At the PET-OMAD-S (machine-learned potential) level, AgAsY (space group P6_3/mmc) shows a bulk modulus K of 84 GPa.
At the DFT (r2SCAN) level, GeLaS3 (space group P2_1/c) shows a 1D u_rms(La) at 0 K of 0.039 Å, a 1D u_rms(Ge) at 0 K of 0.042 Å and a 1D u_rms(S) at 0 K of 0.055 Å.
According to DFT (r2SCAN), As6Co4Ga6IrMnO18Sr12 (space group C222) has a magnetic moment of 0.00 μB per atom.
At the HSEsol level, a (100)-oriented surface of Ni8Pt (space group I4/mmm) (3.7-Å-thick slab) (remark: doubtful: the cells may be in different spin or electronic states, so their differences needn't come from the stated change) shows a magnetic moment of 0.93 μB per atom.
At the DFT (r2SCAN) level, Ca2Ir2SnZn3 (space group Cm) shows an electronic DOS at the Fermi energy of 0.50 per eV per atom.
At the DFT (r2SCAN) level, AgCr2KO7 (space group Pnma) shows a ⟨q_Bader⟩(K) of 0.90 e, a ⟨q_Bader⟩(Ag) of 0.92 e, a ⟨q_Bader⟩(Cr) of 2.16 e and a ⟨q_Bader⟩(O) of -0.88 e.
According to r²SCAN+rVV10, C2H9BKN (space group P2_1/c) has a bulk/shear modulus ratio of 2.14, a longitudinal sound velocity vL of 3.92 km s⁻¹, a transverse elastic wave velocity vt of 2.10 km s⁻¹, a mean sound speed of 2.35 km s⁻¹, a Debye temperature TD of 330 K and a theoretical minimum κL of 1.0 W m⁻¹ K⁻¹.
According to DFT (r2SCAN), AlGaPt2Zn4 (space group P-6m2) has a reflectance at 450 nm of 50 %, a reflectance at 550 nm of 47 %, a reflectance at 633 nm of 50 % and a reflectance at 650 nm of 48 %.
According to DFT (PBEsol), CuIrPt (space group C2/m) has a density of states N(E) averaged over approximately EF ± 0.4 eV of 1.028 states/eV per atom.
At the hybrid DFT (HSE06) level, a (110)-oriented surface of MnSn4Te5 (space group I4) (terminated by Te over Sn, from the bulk band edges) shows a surface electron affinity of 3.84 eV.
At the DFT (r2SCAN) level, Al2EuPdPt (space group P4/nmm) shows a ΔEf of -1.00 eV per atom.
At the DFT (r2SCAN) level, GeMg2PSb3Si (space group P1) shows a theoretical Eg of 0.92 eV.
According to DFT (PBEsol), rock-salt SrO (space group Fm-3m) has an atomic volume of 16.8 Å^3/atom. Experiment gives SrO (Fm-3m) a volume of 17.19 Å³/atom (298 K, diffraction).
At the r²SCAN+U+rVV10 level, Cl8MnPb2Sn (space group P2/m) shows an atomic volume of 28.6 Å^3/atom.
At the DFT (r2SCAN) level, recoil-free γ-ray resonance absorption by ruthenium-99 in Ni4RuZr (space group F-43m) shows a Ru isomer shift δ (vs. Ru metal) of -0.19 mm/s and an electric quadrupole interaction parameter eQV_zz for ruthenium of 0.00 mm/s.
At the r²SCAN+rVV10 level, AlTe4V2 (space group Fd-3m) shows a 3p orbital population per Al atom (occupied states) of 1.8, a 3d orbital population per V atom (occupied states) of 3.8, a vanadium 3d band centre (filled states only, Fermi level at zero) of -1.07 eV, a 5s orbital population per Te atom (occupied states) of 1.7, a tellurium 5s band centre (filled states only, Fermi level at zero) of -11.28 eV and a 5p orbital population per Te atom (occupied states) of 4.5.
According to DFT (PBEsol), a neutral Sr_Ca center in CaPtSr (space group F-43m) (48-atom supercell, referenced to the pure elements) has an E_form of 0.07 eV.
According to r²SCAN, of the electrons alone, at long wavelengths, rhombohedral perovskite CsGeI3 has a birefringence δ of 0.024 and a refractive index n of 2.596.
According to hybrid DFT (HSE06), CHfN3Zr3 (space group I4mm) has a theoretical Eg of 0.00 eV.
At the DFT (r2SCAN) level, Al5Ca4InSr (space group P-6m2) shows a G-modulus of 24.3 GPa, an E of 61.1 GPa, a transverse contraction ratio of 0.26, a D_calc of 2.85 g/cc, a bulk modulus (K) of 41.7 GPa and a universal anisotropy of 0.26.
According to DFT (r2SCAN), AlIn2Y2 (space group C2/m) has an elastic modulus c44 of 60.8 GPa, an elastic modulus c55 of 33.8 GPa, an elastic modulus c66 of 41.0 GPa, an elastic modulus c15 of 1.6 GPa, an elastic modulus c25 of 1.7 GPa and an elastic modulus c35 of 2.0 GPa.
At the r²SCAN+rVV10 level, the (001) surface of PbTe3 (space group P4/nmm) (ending in 2 Te over Pb) shows a WF of 5.01 eV.
At the hybrid DFT (HSE06) level, a C_O center in Al3NO3 (space group R-3m) (remark: further charges may be stable) shows a (1+/0) charge transition level above the VBM of 2.30 eV, a donor ionization energy (1+/0) of 3.56 eV, an acceptor ionization energy (0/1-) of 2.41 eV, a (0/1-) charge transition level below the CBM of 3.44 eV, a (1-/2-) charge transition level above the VBM of 3.84 eV and a (1-/2-) charge transition level below the CBM of 2.01 eV.
At the PET-OMAD-S (machine-learned potential) level, LaS2 (space group C2/m) shows a ΔEf of -1.66 eV per atom. Measurements on LaS2 (phase not stated) find a formation enthalpy of -156.7 kcal/mol (298 K).